First-principles data

| Formula | Symmetry | System | Theory | Remark | Result | experimental value |
|---|---|---|---|---|---|---|
| monoclinic Ba8RhPt2In | P2/m | - | r2SCAN | - | absorption of a small sphere in water (400 to 700 nm) 34 μm²/μm³; absorption of a small sphere in water (700 to 1350 nm) 7.7 μm²/μm³ | - |
| monoclinic MgTeCl6 | C2/m | - | r2SCAN+rVV10 | - | formation energy -1.26 eV per atom | - |
| hexagonal Sc3Pd2PtIn3 | P-62m | - | r2SCAN | - | quadrupole coupling size (Pd) 237 MHz; highest NQR line (Pd) 71.1 MHz; field gradient Vzz (In) 9.06 ×10²¹ V/m²; field gradient's asymmetry (In) 0.41; quadrupole coupling size (In) 169 MHz; highest NQR line (In) 27.8 MHz | - |
| rhombohedral ZnAl10O16 | R3m | at 600 K | r2SCAN | - | lattice thermal conductivity 9.8 W/(m K); isotopically pure lattice thermal conductivity 9.9 W/(m K); lattice thermal conductivity in 100 nm grains 7.0 W/(m K); lattice thermal diffusivity 2.5 mm²/s; isochoric heat capacity 3.94 MJ/(m³ K); heat capacity weighted anharmonic linewidth percent of frequency 1.9 | - |
| tetragonal Cs2TlI5 | I4mm | - | r2SCAN+rVV10 | - | distance to the next valence band 0.28 eV | - |
| ZnTe(110)/t-ZrO2(100) interface | - | - | r2SCAN+rVV10 | - | work of separation 0.59 J/m²; shortest distance across 1.96 Å; interface dipole 1.22 eV | - |
| rhombohedral Cs3Be2F8 | R-3m | - | r2SCAN | - | formation energy -3.04 eV per atom | - |
| hexagonal CeZnCd | P63/mmc | - | SevenNet-l3i5 (machine-learned potential) | - | lowest optical phonon at the zone centre (negative if imaginary) 61.15 cm⁻¹ | - |
| monoclinic Ag2ScCl7 | C2/m | - | r2SCAN+rVV10 | - | density 3.41 g/cm³; energy above competing phases 27 meV/atom; cohesive energy 3.30 eV/atom | - |
| CmVS3 | Pnma | - | r2SCAN | - | electron mass (along b) 0.79 m_e; electron mass (along a) 0.83 m_e; electron mass (along c) 0.93 m_e | - |
| orthorhombic RbVOF3 | Pbam | - | r2SCAN+U | - | mean field temperature 33 K; Curie Weiss temperature -29 K; magnon bandwidth 18 meV; fastest magnon speed 9.4 km/s | - |
| tetragonal CoCuO4 | I41md | at 4 GPa | HSE06 | - | calculated band gap 0.00 eV | - |
| monoclinic In4GaAl3P8 | Cm | - | BLYP | - | calculated widest gap near the Fermi level 1.415 eV; calculated gap between filled and empty levels 1.415 eV | - |
| amorphous Zr56Mg44 oxide | - | - | r2SCAN+rVV10 | a learned potential made the glass | density 4.551 g/cm³; Young's modulus 129.518 GPa; mean coordination of the cations 5.626; mean bond length 2.085 Å; formation energy -3.388 eV/atom | - |
| cubic ScCoNiAl | F-43m | - | r2SCAN | - | nearest neighbours (Co–Al) 2.60 Å; nearest neighbours (Ni–Al) 2.60 Å; nearest neighbours (Sc–Co) 2.60 Å | - |
| monoclinic CrPO4·H2O | C2/c | - | r2SCAN+U | - | volume 9.2 Å³ per atom | - |
| tetragonal Rb3Hg2Cl2F5 | I4/mmm | - | HSE06 | - | calculated least direct gap 4.08 eV; calculated band gap with spin-orbit coupling 2.92 eV; calculated least direct gap with spin-orbit coupling 4.01 eV | - |
| cubic TaPtIn | F-43m | - | r2SCAN | - | hole mass (harmonic mean over directions) 0.274 m_e | - |
| rhombohedral Ba4CoRe2O12 | R-3m | - | HSE06 | - | sizes of the largest moments within atomic spheres (Co) 2.67 μB | - |
| triclinic Ta3V(PO4)6 | P1 | - | r2SCAN+U | - | field gradient Vzz (V) 8.11 ×10²¹ V/m²; field gradient's asymmetry (V) 0.06; quadrupole coupling size (V) 10.2 MHz; highest NQR line (V) 2.19 MHz | - |
| tetragonal K3Na2AuO2Te | P-4m2 | +1% biaxial strain in the (001) plane | MACE-MPA-0 (machine-learned potential) | - | volume 27.9 Å³ per atom | - |
| orthorhombic LiMgVO4 | Cmcm | - | r2SCAN | - | calculated band gap 3.80 eV | band gap = 3.43 eV (powder, UV-Vis diffuse reflectance) |
| trigonal MgBeZnTe3 | P3m1 | - | r2SCAN | - | lattice constant a 4.278 Å; lattice constant c 10.68 Å; density 4.724 g/cm³; mean distance to the nearest neighbour 2.577 Å | - |
| orthorhombic Mo5RuPtAl | Pmm2 | - | PBEsol | - | density of states within about 0.2 eV of the Fermi level 0.609 states/eV per atom; shear modulus (Hill average) 120.8 GPa; Young's modulus (Hill average) 315.6 GPa; Poisson's ratio (Hill average) 0.306; longitudinal speed of sound in a polycrystal 6.203 km/s; transverse speed of sound in a polycrystal 3.282 km/s | - |